Computed values

PbFCl-type LaSF
functional: PBEsol
theoretical smallest direct gap: 1.280 eV
experiment: optical gap = 3.0 eV (tetragonal, PbFCl type, diffuse reflectance)

Cs2ScBr5 in P4/mmm
functional: HSE06
theoretical smallest direct gap: 4.239 eV
polycrystalline shear modulus in the Voigt-Reuss-Hill approximation: 4.99 GPa
polycrystalline Young's modulus (Hill): 12.67 GPa
single-crystal elastic constant C11: 15.63 GPa
single-crystal elastic constant C12: 1.37 GPa
single-crystal elastic constant C13: 4.82 GPa

Pb2SnSe2Te in P-3m1, +1.5% biaxial strain in the (10-10) plane
functional: HISS
theoretical smallest direct gap: 0.673 eV
strain-induced change in total energy: 3.593 meV atom⁻¹
mean in-plane stress (negative in compression): 1.261 GPa

Cu2CdGeS4 in I-42m
functional: LDA
theoretical smallest direct gap: 0.417 eV
experiment: Cu2CdGeS4 (orthorhombic wurtzite-like, Pmn21): band gap = 2.05 eV (quoted from earlier experiment)

Ta2O5 in No. 12, at a pressure of 6 GPa
functional: r²SCAN
theoretical smallest direct gap: 2.636 eV
experiment: Ta2O5 (Amm2) at ambient pressure: band gap = 4.0 eV (powder, diffuse reflectance)

LiAlO2 in P63/mmc, at 8 GPa
functional: HSE06
theoretical smallest direct gap: 5.955 eV
harmonic average of the effective mass of holes over crystal directions: 1.210 m₀

Sr2MgO2I2 in C2/m
functional: RS-DDH
theoretical smallest direct gap: 5.288 eV

InGa2AlSb4 in No. 160
functional: HISS
theoretical smallest direct gap: 0.823 eV

MgHgSe2 in C2/m
functional: GW (G0W0 from PBEsol)
theoretical smallest direct gap: 2.154 eV

MgCdSTe in No. 160
functional: LDA (VWN)
theoretical smallest direct gap: 0.604 eV

CI3F3Ge in No. 12, with the lattice vectors of CI3F3Si
functional: HSEsol
theoretical smallest direct gap: 2.719 eV

AgZnInS3 in No. 8
functional: evGW0@r²SCAN
theoretical smallest direct gap: 1.641 eV

15R-ZnS, (0001)-plane biaxial strain: +4.5%, cell clamped out of plane
functional: HSE06
remark: doubtful: a label or description may not fit the structure that was computed
theoretical smallest direct gap: 2.956 eV
experiment: unstrained ZnS (cubic, F-43m): band gap = 3.68 eV (298 K)

MgAg2SnSe4 in No. 121
functional: TASK
theoretical smallest direct gap: 1.023 eV

Li3NbO4 in C2/m
functional: LDA
theoretical smallest direct gap: 2.492 eV

TlPS3 in No. 71
functional: PBEsol
theoretical smallest direct gap: 1.500 eV

RbYbSe2 in No. 194
functional: HSE06
remark: 4f levels left out
theoretical smallest direct gap: 3.620 eV

InAl3PAs3 in No. 25, -3% [010] uniaxial strain, lateral dimensions fixed
functional: optB88-vdW
theoretical smallest direct gap: 1.154 eV

C4H5N3Se5 in No. 2
functional: optB86b-vdW
theoretical smallest direct gap: 1.029 eV

foordite SnNb2O6, -1.5% biaxial strain parallel to (001)
functional: HSE06
theoretical smallest direct gap: 2.571 eV

BeS in No. 136, +4.5% biaxial strain parallel to (001)
functional: PBEsol
theoretical smallest direct gap: 3.992 eV

InAl2BN4 in P-42m, +1% biaxial strain in the (001) plane
functional: HSE06
theoretical smallest direct gap: 3.203 eV

C8H4Cl2N2 in No. 15
functional: HSE06+D3(BJ)
theoretical smallest direct gap: 3.556 eV
harmonic average of the effective mass of holes over crystal directions: 1.837 m₀

SnSiGeO6 in No. 1, +0.8% biaxial strain parallel to (010)
functional: HSE06@PBE
theoretical smallest direct gap: 4.992 eV

SrCaPb2Se4 in No. 74
functional: HSE06
theoretical smallest direct gap: 2.505 eV

ZnTl2CdF6 in No. 123, at a pressure of 3 GPa
functional: LDA
theoretical smallest direct gap: 3.727 eV

Pb2SnSTe2 in No. 164, (11-20) face, 4.4 Å thick
functional: SG4
theoretical smallest direct gap: 1.261 eV

SiI4 in I-43m
functional: r²SCAN+D4
theoretical smallest direct gap: 2.486 eV

MgZn6S6Se in No. 160
functional: LDA
theoretical smallest direct gap: 1.605 eV

RbNiO6I in No. 149, with the lattice vectors of KNiO6I
functional: LC-ωPBE
theoretical smallest direct gap: 8.555 eV

RbKLiTiOF5 in No. 44
functional: DD-r²SCANH+SOC
theoretical smallest direct gap: 9.081 eV

CsRb2AsF6 in No. 146, with the lattice vectors of CsRb2SbF6
functional: HSE06
theoretical smallest direct gap: 6.285 eV